{"compound": "PdNi₂Al", "space_group": "P4/mmm, no. 123", "method": "AM05+SOC", "electronic DOS in a window of about ±0.2 eV centered on the Fermi energy [states/eV per atom]": 0.950, "maximum local spin moment [μB]": 0.285, "largest absolute orbital contribution to an atom's magnetic moment [μB]": 0.020}
{"compound": "amorphous Si65La29Al6 oxide", "method": "r2SCAN", "remark": "a learned potential made the glass", "formation energy per atom (ΔEf) [eV per atom]": -3.174}
{"compound": "cubic barium zirconate", "space_group": "Pm3̄m, no. 221", "method": "r2SCAN", "average volume per atom [Å³/atom]": 14.9, "measured": "volume 14.73 Å³/atom (diffraction)"}
{"compound": "CsAuThSe₃", "space_group": "Cmcm, no. 63", "method": "r2SCAN+rVV10 shifted to the HSE06 gap", "real part of the refractive index for E ∥ a at 589 nm": 2.84, "RI at 589 nm (along b)": 2.55, "nc(589 nm)": 2.84}
{"compound": "chondrodite (Mg₅Si₂O₈F₂)", "system": "(102̄) surface, Mg-terminated, with F and O beneath", "method": "r2SCAN", "surface formation energy [J/m2]": 1.29}
{"compound": "SnO(001)/hexagonal MoS₂(0001) stack", "method": "r2SCAN+rVV10", "interfacial work of separation [J/m2]": 0.288, "minimum distance across the interface d_min [Å]": 3.74, "interfacial dipole energy [eV]": -0.332}
{"compound": "SnGe₅Pb₂", "space_group": "Cmm2, no. 35", "method": "PET-OMAD-S (machine-learned potential)", "bulk elastic modulus [GPa]": 48}
{"compound": "Ca2FePdN", "space_group": "P4/mmm", "method": "r2SCAN", "interband imaginary permittivity ε″ at 0.5 eV": 13, "interband imaginary permittivity ε″ at 0.75 eV": 15, "interband imaginary permittivity ε″ at 1 eV": 19, "interband imaginary permittivity ε″ at 1.25 eV": 24, "interband imaginary permittivity ε″ at 1.5 eV": 27, "interband imaginary permittivity ε″ at 2 eV": 17}